Calculated properties

Formula & Space group & Case & Functional & Result & experiment \\
\hline
ZnCo2Si & P4/mmm & - & PET-OMat-S (machine-learned potential) & formation energy -0.38 eV atom⁻¹ & - \\
Al2MoO6 & P42/mnm & at 300 K & r2SCAN meta-GGA & lattice thermal conductivity along the a axis within a single 100 nm grain 8.2 W/m·K; b-axis lattice thermal conductivity of a single 100 nm grain 8.2 W/m·K; lattice thermal conductivity along the c axis within a single 100 nm grain 6.3 W/m·K & - \\
W3TaCs2O12 & C2 & - & HSE06 hybrid DFT & magnitude of the largest W magnetic moment within atomic spheres 0.36 μ_B & - \\
ZnPt2Ni & Pmmm & - & r2SCAN meta-GGA & D(EF) with spin-orbit interaction 0.44 per eV per atom; cohesive energy Ec including the spin-orbit interaction 4.42 eV atom⁻¹ & - \\
Ti2Ge3Si & Amm2 & spin-orbit: if heavy & r2SCAN meta-GGA & logarithmic average phonon frequency ω_log in r2SCAN, including any spin-orbit correction 24.9 meV; λ × mean-squared phonon energy 156 meV² & - \\
Sn4NiY2 & Amm2 & Mössbauer signal from 119Sn nuclei & r2SCAN meta-GGA & ⟨δ⟩ relative to CaSnO3 or SnO2 1.97 mm/s & - \\
CoFeTiSi & F-43m & (001)-plane biaxial strain: +1.5% & DFT (PBEsol) & magnetic moment 0.25 Bohr magnetons per atom & unstrained CoFeTiSi (F-43m): saturation moment per atom = 0.3108 μB (magnetometry) \\
Ba2Sc2Ag2SeS5 & Cm & - & DFT (PBEsol) & formation energy -1.55 eV atom⁻¹ & - \\
SiSe2 & I4/mcm & Al_{Si} & DD-RSH-CAM & (0/−1) defect level above the top of the valence band 0.89 eV; (0/−1) defect level below the bottom of the conduction band 2.39 eV & - \\
Nb4ZrBa3O15 & P4bm & - & r2SCAN shifted to the HSE06 gap & photon energy at which the direct absorption coefficient reaches 1 μm⁻¹ 4.39 eV; calculated absorption onset relative to the band gap 0.68 eV; photon energy at which the direct absorption coefficient reaches 10 μm⁻¹ 4.82 eV; optical absorption coefficient for vertical transitions at a wavelength of 589 nm 0.00 per μm; ideal solar cell efficiency for a 0.5 μm thick absorber with direct absorption only 0.0 % & - \\
AuBi2O5 & P4/ncc & - & r2SCAN meta-GGA & spectral position of the reflectivity minimum 740 nm; reflectance at the dip minimum 20 % & - \\
Mn3Ta2Zr & P4/mmm & - & r2SCAN + SOC & orbital moment μL of Zr for spins parallel to the c axis -0.002 μ_B; orbital moment μL of Ta for spins parallel to the c axis -0.007 μ_B; tantalum orbital moment m_orb for S ∥ a -0.007 μ_B & - \\